formula & symmetry & case & functional & remark & result & measured \\
\hline
Li3TaO4 & No. 13 & CB electrons & r2SCAN + SOC & - & thermoelectric power at 900 K and a carrier density of 1e+18 cm⁻³ -814 uV/K; thermoelectric power at 900 K and a carrier density of 1e+19 cm⁻³ -616 uV/K; thermoelectric power at 900 K and a carrier density of 1e+20 cm⁻³ -417 uV/K; thermoelectric power at 900 K and a carrier density of 1e+21 cm⁻³ -219 uV/K & - \\
InGa4Sb5 & No. 160 & - & HSE06 + SOC & - & number density of carriers of each sign without doping at room temperature 6.5e+15 cm^-3; number density of carriers of each sign without doping at 600 K 2.7e+17 cm^-3; number density of carriers of each sign without doping at 900 K 1.7e+18 cm^-3 & - \\
melt-quenched amorphous 46HfO$_{2}$–36SiO$_{2}$–18ZrO$_{2}$ (mol%) & - & - & r2SCAN+rVV10 & a learned potential made the glass & dens. 6.059 g/cm3; E 104.788 GPa; cation coordination number (mean) 5.410; average bond length 1.979 Å; formation energy per atom -3.399 eV per atom & - \\
HgIn2SnBr4 & No. 12 & - & r2SCAN+rVV10 & - & Sn 5s-band center vs. VBM (occupied states) -5.82 eV; 5p orbital population per Sn atom (occupied states) 1.5; 4p orbital population per Br atom (occupied states) 5.3; Br 4p-band center vs. VBM (occupied states) -3.27 eV & - \\
Li2PbNiO4 & No. 74 & - & HSE06 & - & maximum absolute local magnetic moment on Ni (atomic-sphere integration) 1.71 Bohr magnetons & - \\
Co2MnO3 & No. 44 & - & r2SCAN+U & - & incompressibility 134 GPa & - \\
rhombohedral La2MnNiO6 & R-3 & - & r²SCAN & - & net spin moment 0.50 μB per atom & La2MnNiO6 (P21/c): saturation moment per atom 0.439 μB (polycrystal, 5 K, magnetization up to 5 T) \\
MgHg3Se3Te & Amm2 & - & PBEsol & - & crystallographic density D_x 6.917 g/cm3; average nearest-neighbour interatomic distance 2.661 Å; unit-cell edge length a 4.394 Å; b-axis lattice constant 8.758 Å; c-axis length 12.36 Å; ⟨d⟩ from the Hg site to its 4 NNs 2.703 Å & - \\
Sr2ZnSi3 & No. 69 & - & r²SCAN & - & volume 23.1 A^3/atom & - \\
InTe & No. 166 & CB electrons & r2SCAN + SOC & The undoped crystal's own electrons and holes change the coefficient by 10 μV/K or more up to 10¹⁸ per cm³ at 600 K and up to 10¹⁹ at 900 K, and the second set's often at heavier doping and lower temperature too. Those values hang on the gap, and on giving electrons and holes the same relaxation time. r2SCAN usually makes a gap too narrow. HSE06 gives these bands a gap of 0.84 eV & thermoelectric power at room temperature and a carrier density of 1e+18 cm⁻³ -429 uV/K; thermoelectric power at room temperature and a carrier density of 1e+19 cm⁻³ -237 uV/K; thermoelectric power at room temperature and a carrier density of 1e+20 cm⁻³ -85 uV/K; thermoelectric power at room temperature and a carrier density of 1e+21 cm⁻³ -20 uV/K & - \\
glassy (Zr0.51Ti0.49)O2 & - & - & r2SCAN+rVV10 & a learned potential made the glass & average Born effective charge of O -2.61 e; average Born effective charge of Ti 5.02 e; average Born effective charge of Zr 5.42 e & - \\
K2PuBr4Cl2 & No. 12 & - & r2SCAN+rVV10 & - & formation energy from the elements -1.95 eV per atom & - \\
W2B & No. 140 & +4.5% [100] uniaxial strain & SCAN+rVV10 & - & calculated E_g 0.00 eV & unstrained W2B (I4/mcm): band gap 0 eV (a metal, no gap) \\
AgNp2I8 & No. 12 & - & r2SCAN+rVV10 & - & spin polarization P of the electric current 99 % & - \\
HfMoC2 & No. 160 & - & r²SCAN & - & solar absorptance of an opaque sample 51 %; T_vis of a 10 nm film 15 %; spectral width of the indefinite-permittivity range 0.00 eV; average interband dielectric loss factor ε″ over the 800–2500 nm band 7.1 & - \\
C8H17N3O4S2 & No. 4 & - & HSE06 & - & calculated E_g^dir 6.26 eV; calculated band gap including spin-orbit coupling 6.26 eV & - \\